Computed values

[r2SCAN+rVV10] Sb3Sc2Zr (I4/mmm, no. 139): real part of the relative permittivity at 633 nm = 9.3, imaginary part of the dielectric function at 633 nm = 14
[AM05] MoNi (P4/nmm, no. 129) (remark: without LO-TO splitting): highest phonon wavenumber at q = 0 (without LO–TO splitting) = 235 1/cm
[r2SCAN with HSE06 band edges] chalcopyrite MgSiP2 (I-42d), V on Mg's site, in the growth that favours it most: E_f(q = +3, E_F = E_VBM) = 1.22 eV, E_f(q = +2, E_F = E_VBM) = 0.47 eV, E_f(q = +1, E_F = E_VBM) = 0.25 eV, E_f(q = 0, E_F = E_VBM) = 1.35 eV, E_f(q = -1, E_F = E_VBM) = 3.53 eV, E_f(q = -2, E_F = E_VBM) = 6.30 eV
[r2SCAN with spin–orbit coupling] Br8Cs3KZn2 (P-3m1, no. 164): magnitude of the valence-band spin splitting = 0.00 meV, coefficient α of the SOC-induced valence-band spin splitting = 0.00 eV Å, spin splitting Δ_CB = 0.00 meV, spin-splitting coefficient α_CB = 0.00 eV Å
[r2SCAN+U] As2Ni2O8Sr (R-3, no. 148): elastic modulus c15 = 2.6 GPa
[r2SCAN meta-GGA] O6RhTeY (P-31c, no. 163), 600 K: 3rd-order/2nd-order force ratio in percent for thermal displacements with classical statistics = 18, four-phonon scattering as a percentage of all scattering of heat-carrying phonons = 6, wave-like tunneling share of κ_L in percent = 6
[PET-OMAD-S (machine-learned potential)] InPd6Sn7 (Cm, no. 8): ΔH_f = -0.48 eV/atom
[r2SCAN meta-GGA] HfTa(PO4)3 (R3c): K_0 = 101 GPa
[r2SCAN meta-GGA] Al5P3S3 (Pmm2): maximum thickness-shear electromechanical coupling coefficient k² = 2.4 %, maximum effective transverse piezoelectric coefficient e_31,f = 0.24 C m⁻², energy-harvesting figure of merit FOM_max = 0.82 GPa
[HSE06 hybrid DFT] FO4PaSi (C2/m, no. 12): computed electronic band gap = 4.64 eV
[r2SCAN with spin–orbit coupling] Ti4Fe3Pt (P4/mmm): MCA constant = -0.54 MJ/m³, magnetic anisotropy ΔE = -0.13 meV per magnetic atom, spin-only saturation magnetization μ₀M_s = 0.18 T
[r2SCAN meta-GGA] CoMoNb2 (P4/mmm, no. 123), under uniaxial strain of +2.4% in the [001] direction: lowest zone-center optical phonon frequency (negative if imaginary) = 110.5 1/cm
[MS2] farringtonite Mg3O8P2 (P2_1/c, no. 14): lattice parameter along the a axis = 5.073 Å, unit-cell parameter b = 8.214 Å, unit cell dimension c = 8.837 Å, ∠(a, c) = 120.85 degrees; vs lab value: a = 5.07 Å (Weissenberg photographs, on the paper's own axes)
[HSE06 hybrid DFT] a-Al40O60, Ag in an interstitial position, site-averaged (remark: this method failed its lab check; a learned potential made the glass): trap level E_t − E_v (1+/1-) = 4.28 eV, trap depth E_c − E_t (1+/1-) = 1.19 eV
[r2SCAN+U] CuNiAlF6 (P-31c): V_zz(F) = -7.77 ×10²¹ V/m², (V_xx − V_yy)/V_zz at the F site = 0.28
[r2SCAN+rVV10] tetragonal silver gallium telluride (110) on cubic indium arsenide (110): interfacial separation energy per unit area = 1.01 J m-2, distance between the closest film and substrate atoms = 2.44 Å, interfacial dipole step Δ_dip = 0.10 eV
[r2SCAN+rVV10] Tl3La2PuTe6 (C2/m): hole mass 4° off the ab-plane normal = 0.36 m_e, m_h* (∥ b) = 0.50 m_e, hole effective mass at 4° from the a axis = 0.52 m_e
[r2SCAN+U shifted to the HSE06 gap] Cs2F12NaTi3 (R-3m, no. 166): optical absorption edge at 1 μm⁻¹ (direct transitions only) = 3.69 eV, computed E_onset − E_g = 0.50 eV, optical absorption edge at 10 μm⁻¹ (direct transitions only) = 8.06 eV, coefficient of direct absorption for 589 nm light = 0.00 per μm, ideal PCE at 0.5 μm absorber thickness (direct transitions only) = 0.4 %
[DFT (PBEsol)] MnTa (Pm-3m, no. 221): electronic DOS in a window of about ±0.2 eV centered on the Fermi energy = 0.270 states/eV per atom, Fermi velocity averaged over the Fermi surface = 6.491 10⁵ m/s
[r2SCAN meta-GGA] LaPd2PtSi (P4mm, no. 99): density of electronic states at ε_F = 0.53 per eV per atom
[r2SCAN meta-GGA] Mg in place of In at the interface of TiN(001) on InP(001), 1.43×10¹⁴ per cm² (remark: a nearly equal site gives another shift; the Fermi level reaches a band edge; a lone dopant may differ; an idealized interface; this method failed its lab check on Si and Ge): n-type SBH modulation by the interfacial dopant, relative to the undoped contact = 0.70 eV
[r2SCAN meta-GGA] AgGaZn6 (R-3, no. 148): average atomic basin volume of silver from Bader analysis = 18.6 Å³, average atomic basin volume of zinc from Bader analysis = 14.2 Å³, average atomic basin volume of gallium from Bader analysis = 17.2 Å³
[MACE-MPA-0 (machine-learned potential)] Na3TeF (Pm-3m), -0.8% biaxial strain in the (001) plane (remark: without LO-TO splitting): highest phonon wavenumber at q = 0 (without LO–TO splitting) = 234 1/cm
[r2SCAN+U] Cu3MgFe2O8 (R-3m): K_0 = 189 GPa